Computed values

Crystal; Space group; measured; Functional; Formation enthalpy [eV/atom]
LiMoN2; R3m; LiMoN2 (R3): formation enthalpy = -390 kJ/mol (high-temperature calorimetry); r2SCAN; -0.63
Y3ONS2; C2/m; -; HSE06; -2.57
niobium pyrophosphate (NbP2O7); Pca21; -; r2SCAN; -2.47
Nd3HoZr4O14; R-3m; -; r2SCAN; -3.76